First-principles data

We ran optB88-vdW on GaN in P42/mnm and found that its calculated lowest direct bandgap is 1.888 eV. Measurements on GaN (P63mc) find a band gap of 3.34 eV.

When gallium vanadate in #63 (+1.5% strain along the [100] axis, no transverse cell relaxation) is calculated with HSE, the calculated lowest direct bandgap is 4.909 eV, the energy relative to the unstrained structure is 2.101 meV/atom and the uniaxial stress σ (positive in tension) is 4.124 GPa.

When LaSO in Cmce is calculated with GW (G0W0 from r2SCAN), the calculated lowest direct bandgap is 3.855 eV.

When rutile tin dioxide (under biaxial strain of +3% in the (100) plane, other dimensions fixed) is calculated with HSE, the calculated lowest direct bandgap is 2.179 eV, the energy relative to the unstrained structure is 32.28 meV/atom and the average in-plane stress (tensile positive) is 13.41 GPa. Experimentally, unstrained SnO2 (rutile, P42/mnm) has a band gap of 3.54 eV (298 K, direct).

We ran rSCAN on As1 Cl1 Se1 in #156 and found that its calculated lowest direct bandgap is 1.383 eV.

We ran GW (G0W0 from r2SCAN) on coesite (silica) in #15 ((010) biaxial strain, ε = -0.8%) and found that its calculated lowest direct bandgap is 9.231 eV. Experiment gives unstrained SiO2 (P42/mnm) an optical gap of 8.75 eV (single crystal, 290 K, optical absorption threshold).